Within DFT (r2SCAN), CaRh<sub>2</sub>Zn<sub>3</sub> (#191) is found to have a field gradient Vzz (Ca) of 6.45 ×10²¹ V/m², a field gradient's asymmetry (Ca) of 0.00, a quadrupole coupling size (Ca) of 6.36 MHz, a highest NQR line (Ca) of 1.36 MHz, a field gradient Vzz (Rh) of 3.06 ×10²¹ V/m² and a field gradient's asymmetry (Rh) of 0.00.
Within DFT (r2SCAN), Cu<sub>5</sub>O<sub>4</sub>(AsO<sub>4</sub>)<sub>2</sub> (#2) is found to have a shear modulus of 35.8 GPa, a Young's modulus of 92.2 GPa, a Poisson ratio of 0.29, a density of 4.98 g/cm³, a hydrostatic bulk modulus of 65.5 GPa and a universal anisotropy index of 2.7.
Within r2SCAN+rVV10, C<sub>4</sub>H<sub>4</sub>O<sub>4</sub> (#7) is found to have a hole mass (at 19° from [101]) of 1.3 m_e and a hole mass (along b) of 1.8 m_e.
Within DFT (r2SCAN), MgAgP (F-43m) is found to have a largest longitudinal e of 0.25 C/m², a largest longitudinal d of 3.3 pC/N, a largest shear d of 5.7 pC/N, a size of hydrostatic d of 0.0 pC/N, a largest longitudinal g of 18.2 mV m/N and a largest thickness coupling k2 of 0.3 %.
Na<sub>2</sub>TlAsO<sub>4</sub> (#121) was studied in DFT-PBEsol, where its volume equals 16 Å³/atom.
Within DFT (r2SCAN), Pd4Pt2B (Fddd) is found to have an elastic constant (C11) of 247 GPa, an elastic constant (C12) of 174 GPa, an elastic constant (C13) of 154 GPa, an elastic constant (C22) of 232 GPa, an elastic constant (C23) of 185 GPa and an elastic constant (C33) of 252 GPa.
stannite CZGSe (#121) was studied in hybrid DFT (HSE06), where its computed least direct gap equals 0.81 eV. In the lab, Cu2ZnGeSe4 (I-4) shows a band gap of 1.38 eV (powder, diffuse reflectance).
Within DFT (r2SCAN), Ca16Mg12Pd (Cm) is found to have an electrons per atom (filled shells, Pd 4d) of 9.7 and a band centre from the Fermi level (filled shells, Pd 4d) of -2.83 eV.
Conduction-band electrons in gallium orthotantalate (GaTaO<sub>4</sub>) (#109) was studied in HSE06 + spin-orbit coupling, where its highest power factor over relaxation time (300 K) equals 4.7 ×10¹⁰ W/(m K² s), its highest power factor over relaxation time (600 K) equals 13 ×10¹⁰ W/(m K² s) and its highest power factor over relaxation time (900 K) equals 23 ×10¹⁰ W/(m K² s).
Within hybrid DFT (HSE06), MnCuCo4Sn2 (P4/mmm) (-0.75% biaxial strain in the (001) plane) (remark: doubtful: the cell isn't fully relaxed) is found to have a computed band gap of 0.0 eV.
Within DFT (LDA), Ti<sub>3</sub>Ag<sub>3</sub>Pt<sub>2</sub> (#166) (superlattice with a 2 + 2 repeat) (remark: doubtful) is found to have a density of states within about 0.4 eV of the Fermi level of 1.031 states/eV per atom.
A (010) slab of Y<sub>2</sub>B<sub>5</sub> (#14) (top layer 2 Y, then B) was studied in DFT (r2SCAN), where its outer atoms move out from slab middle (Y) equals -0.10 Å.
Within PBEsol+U, LaLiIn5 (P4/mmm) is found to have a density of states within about 0.4 eV of the Fermi level of 0.437 states/eV per atom.
CsGaSe<sub>3</sub> (#14) was studied in r2SCAN+rVV10, where its shear modulus equals 7 GPa and its Young's modulus equals 19 GPa.
ordered In<sub>0.4</sub>Al<sub>0.6</sub>As<sub>0.8</sub>Sb<sub>0.2</sub> (#44) (at the lattice parameters of Ga<sub>2</sub>Al<sub>3</sub>As<sub>4</sub>Sb) was studied in DFT (r2SCAN), where its bulk modulus equals 92 GPa.
NaCl-type radium sulphide was studied in r2SCAN+rVV10, where its electrons per atom (filled shells, S 3p) equals 5.5 and its band centre from the valence band top (filled shells, S 3p) equals -0.62 eV.
Within DFT (LDA), half-Heusler ZrPdGe is found to have a hole mass (harmonic mean over directions) of 0.522 m_e.
NaLi4AuO4 (C2/m) was studied in DFT (r2SCAN), where its mean Bader charge (Na) equals 0.85 e, its mean Bader charge (Li) equals 0.88 e, its mean Bader charge (Au) equals 0.96 e and its mean Bader charge (O) equals -1.34 e.
Within DFT (r2SCAN), MnScInS<sub>3</sub> (#62) is found to have a largest spin moment within a sphere of 4.10 μB and a best other order less best altermagnet of -57 meV per magnetic atom.
The point defect Vac<sub>Pd</sub><sup>0</sup> (next to 3 Ag, 6 Pd and 5 Sc) in Sc<sub>3</sub>Pd<sub>4</sub>Ag (#166) (pure-element reservoirs, 32-atom supercell) was studied in DFT (r2SCAN) (remark: doubtful), where its formation energy equals 1.5 eV.
Within r2SCAN+rVV10, TiGa<sub>3</sub>(112)/Hf<sub>3</sub>Te<sub>2</sub>(001) is found to have a work of separation of 0.77 J/m², a shortest distance across of 2.90 Å and a contact potential of 0.00 eV.
Within r2SCAN+U, Ag<sub>2</sub>PuCl<sub>6</sub> (#58) is found to have an energy above hull of 4 meV/atom and a density of 4.61 g/cm³.
Cu<sub>2</sub>(SeO<sub>3</sub>)<sub>2</sub>·H<sub>2</sub>O (#14) was studied in DFT (r2SCAN), where its electron mass (at 9° from the normal to the ab plane) equals 4.8 m_e, its electron mass (at 9° from a) equals 10 m_e and its electron mass (along b) equals 17 m_e.
Within r2SCAN+U, Cr<sub>4</sub>OF<sub>11</sub> (#5) is found to have an elastic constant (C46) of 33.4 GPa.
W8CoNi (P4/n) (2 + 2 superlattice) was studied in DFT-PBEsol, where its magnetic moment equals 0.2 μB/atom.
Within DFT (r2SCAN), Sr<sub>2</sub>MnPt<sub>2</sub> (#71) is found to have a shear modulus of 32.2 GPa, a Young's modulus of 83.6 GPa, a Poisson ratio of 0.30, a density of 8.59 g/cm³, a hydrostatic bulk modulus of 67.5 GPa and a universal anisotropy index of 0.20.
LiEu2 (I4/mmm) was studied in DFT (r2SCAN), where its computed band gap equals 0.0 eV.
Within r2SCAN+rVV10, a (01-111) slab of α-bismuth(III) telluride (top layer Te (out of BiTe), then Bi (out of BiTe) and Te) is found to have a filled surface states above valence top of 0.11 eV and a tensile surface stress averaged over directions of 0.1 N/m.
Sr<sub>4</sub>AsPBr<sub>2</sub> (#10) (600 K) was studied in r2SCAN+rVV10, where its lattice thermal conductivity (a) equals 1.1 W/(m K), its lattice thermal conductivity (b) equals 1.1 W/(m K) and its lattice thermal conductivity (c) equals 0.73 W/(m K).
Cs<sub>2</sub>PbMnBr<sub>6</sub> (#164) was studied in r2SCAN+U+rVV10, where its Curie Weiss temperature equals -6.3 K.
Within DFT (r2SCAN), Mg<sub>6</sub>Rh<sub>5</sub>Ag (#65) is found to have a colour CIELAB (L*) of 82, a colour CIELAB (a*) of 0.00, a colour CIELAB (b*) of 6 and a colour CIELAB (C*) of 6.
Within DFT (r2SCAN), β-V<sub>3</sub>S is found to have a zero point swelling of 0.53 % of volume, a volume at 300 K of 12.56 Å³/atom, a density at 300 K of 6.11 g/cm³, a static bulk modulus of 213 GPa, a bulk modulus at 0 K of 208 GPa and a bulk modulus at 300 K of 205 GPa. When V3S (I-42m) is measured, the volume is 12.86 Å³/atom (diffraction).